DFT results

[rVV10] 3R-WS2 (R3m), +2.4% shear strain between [11-20] and [1-100] (remark: without LO-TO splitting): top zone-centre optical mode = 412 cm⁻¹ [measured: WS2 (P63/mmc): highest zone-centre phonon 438 cm⁻¹ (at 300 K, by infrared reflectance, on a pressed pellet)]